Simulation summary

GGA-PBE run on CePdIn (P-62m) finished: mass density = 8.60 g/cm^3, formation energy ΔEcp relative to the most competing phases = -53 meV/atom, E_coh per atom = 4.19 eV/atom, electronic DOS g(EF) = 1.90 per eV per atom; vs experiment: density 8.605 g/cm³ (Fe2P type)
PBE-D4 run on Cu(pyrazine)2SnF6 finished: largest free sphere diameter Df = 3.66 angstrom, CO2 binding energy = 57.9 kJ mol⁻¹, C2H2 binding energy = 62.7 kJ mol⁻¹
GGA-PBE run on wurtzite AlN finished: electron band mass = 0.29 m_0
r²SCAN run on pyrite-type MnTe2 finished: mass density = 6.13 g/cm^3, formation energy ΔEcp relative to the most competing phases = -14 meV/atom, E_coh per atom = 2.99 eV/atom, electronic DOS g(EF) = 0.02 per eV per atom; vs experiment: density 6.15 g/cm³ (from lattice constant)
r2SCAN+rVV10 run on TlGaF4 (C2/c) finished: mass density = 6.88 g/cm^3, formation energy ΔEcp relative to the most competing phases = -34 meV/atom, E_coh per atom = 4.16 eV/atom
r2SCAN, for the best-conducting or the mean polarisation run on SrZnSi (P6_3/mmc) (remark: above a zero of ε1 at 0.56 eV that is too damped to count) finished: lowest plasmon energy for the most conductive or the average polarisation = 12.08 eV
r²SCAN run on PrCdCo2O6 (R32) (remark: 4f moments left out; the magnetic order is undecided) finished: largest site-resolved magnetic moment = 1.59 μB, magnetization = 0.39 T, magnitude of the spin polarization at the Fermi level = 57 %, energy advantage of parallel spin alignment over the best alternative arrangement = 5 meV per magnetic atom
rigid-ion Morse (force field) run on ZnO (F-43m) finished: volume per atom = 11.7 Å³/atom; vs experiment: ZnO (P63mc): volume 11.90 Å³/atom (293 K, diffraction)